First-principles data

r2SCAN gives LaTiAsO2 (Cmcm) a states at the Fermi level of 0.012 per eV per atom.
r²SCAN's bands fitted to HSE06's (with spin-orbit coupling) gives monoclinic Cd4Sb4AsP3 (C2) (temperature: 600, bands: hse06, carriers: electrons, doping: 19) a band gap of the bands used, in HSE06 with spin-orbit coupling of 0.99 eV.
r2SCAN gives orthorhombic Ta2NiB2 (Immm) a reflectance (450 nm) of 45 %, a reflectance (550 nm) of 46 %, a reflectance (633 nm) of 50 % and a reflectance (650 nm) of 50 %.
strained cells' levels (r²SCAN, without spin-orbit coupling) predicts that orthorhombic CuCdVO4 (Cmcm) has an electrons' deformation potential of 1.6 eV.
r²SCAN+rVV10 with HSE06 band edges gives F on the Se site in monoclinic Zr2SeS3 (C2/m) a transition level above valence band (+1/0) of 1.33 eV and a transition level below conduction band (+1/0) of 0.01 eV.
r2SCAN predicts that monoclinic Ba2In2Ga (C2/m) has an interband ε2 (3 eV) of 9.8 and an interband ε2 (5 eV) of 5.2.
r²SCAN+U gives rhombohedral Li4Cu3FeO8 (R-3m) a nearest neighbours (Cu–O) of 1.99 Å, a nearest neighbours (Fe–O) of 2.02 Å and a nearest neighbours (Li–O) of 2.10 Å.
r2SCAN gives trigonal PtHgS2 (P3m1) a formation energy of -0.33 eV per atom.
r2SCAN gives orthorhombic Fe2PtCu (Cmmm) a field gradient Vzz (Fe) of 4.80 ×10²¹ V/m², a field gradient's asymmetry (Fe) of 0.23, a field gradient Vzz (Cu) of -1.58 ×10²¹ V/m², a field gradient's asymmetry (Cu) of 0.23, a quadrupole coupling size (Cu) of 8.43 MHz and a highest NQR line (Cu) of 4.25 MHz.
r²SCAN+rVV10 with HSE06 band edges predicts that Hf on the Cd site in wurtzite CdSe (P63mc) (in the growth that favours it most) (remark: further charges may be stable) has a formation energy with Fermi level at valence band top (charge +2) of -1.22 eV, a formation energy with Fermi level at valence band top (charge +1) of 0.29 eV and a formation energy with Fermi level at valence band top (charge 0) of 1.86 eV.
HSE06 gives orthorhombic BeMn2O3 (Imm2) (remark: not the ground state) a formation energy of -2.06 eV per atom.
r²SCAN+D3(BJ) predicts that V2Al (Cmcm) has a volume of 13.6 Å³ per atom.
HSE06 predicts that S on the Al site in a-Al0.4O0.6 (remark: this method missed its lab check; a learned potential made the glass) has a standard deviation over sites of the vertical level above valence band (charge +2 to +1) of 0.42 eV and a standard deviation over sites of the vertical level above valence band (charge 0 to +1) of 0.34 eV.
r2SCAN predicts that tetragonal Ag2Au8Ge (P4/mmm) has a nearest neighbours (Au–Ge) of 2.65 Å, a nearest neighbours (Au–Au) of 2.90 Å and a nearest neighbours (Ag–Au) of 2.91 Å.
r²SCAN+rVV10 gives monoclinic C19H17BrO2 (P21) an electrons per atom (filled shells, Br 4p) of 5.0 and a band centre from the valence band top (filled shells, Br 4p) of -2.06 eV.
HSE06 with spin–orbit coupling gives electrons in Li4SeO5 (C2/c) a Seebeck coefficient at 300 K (doping 1e+18 per cm³) of -452 μV/K, a Seebeck coefficient at 300 K (doping 1e+19 per cm³) of -258 μV/K, a Seebeck coefficient at 300 K (doping 1e+20 per cm³) of -96 μV/K and a Seebeck coefficient at 300 K (doping 1e+21 per cm³) of -24 μV/K.
Boltzmann equation in r²SCAN+rVV10, with Hg's mass set to 112.4 predicts that tetragonal HgZnSn2As4 (I-4) (temperature: 300, mass of: Hg, mass: 112.4) (remark: without scattering by electrons) has a mean lattice thermal conductivity at 300 K by the Boltzmann equation in r2SCAN, with one element's mass changed of 5.25 W/(m K), a lattice thermal conductivity in its best direction at 300 K by the Boltzmann equation in r2SCAN, with one element's mass changed of 5.39 W/(m K), a lattice thermal conductivity in its worst direction at 300 K by the Boltzmann equation in r2SCAN, with one element's mass changed of 4.97 W/(m K), a ratio of the best direction's lattice thermal conductivity to the worst's at 300 K by the Boltzmann equation in r2SCAN, with one element's mass changed of 1.09, a mean lattice thermal conductivity with one isotope of each element at 300 K by the Boltzmann equation in r2SCAN, with one element's mass changed of 5.29 W/(m K) and a lattice thermal conductivity along a at 300 K by the Boltzmann equation in r2SCAN, with one element's mass changed of 5.39 W/(m K).
r2SCAN gives tetragonal Nb5Si3 (I4/mcm) (at 600 K) a median free path (heat carriers) of 83 nm, a median speed (heat carriers) of 3.9 km/s and a median lifetime (heat carriers) of 22 ps.
As measured, Ti3InN (cubic, Pm-3m) has a density of 6.15 g/cm³ (X-ray density). r2SCAN gives orthorhombic Ti3InN (Pmmm) a density of 6.016 g/cm³, a mean distance to the nearest neighbour of 2.240 Å, a lattice constant a of 3.103 Å, a lattice constant b of 4.036 Å, a lattice constant c of 6.004 Å and a mean distance from the Ti site to its 2 nearest neighbours of 2.060 Å.
r2SCAN gives tetragonal Ru2TaSn (I4/mmm) an interband ε2 (3 eV) of 34 and an interband ε2 (5 eV) of 12.
r2SCAN predicts that tetragonal Nb3In (P4/mmm) has an absorption of a small sphere in water (400 to 700 nm) of 11 μm²/μm³ and an absorption of a small sphere in water (700 to 1350 nm) of 3.5 μm²/μm³.
Measurements on WO3 (P21/c) find a volume of 13.24 Å³/atom (diffraction). r2SCAN gives hexagonal WO3 (P63cm) a volume of 15.1 Å³ per atom.
r²SCAN+rVV10 predicts that Ag2SiTeO6 (R3) has a volume of 12.1 Å³ per atom.
r2SCAN predicts that dilute O on the N site in cubic Hf3Al3N (Fd-3m) has a heat of solution at saturation of 0.47 eV and a change of volume of -0.6 Å³ per solute atom.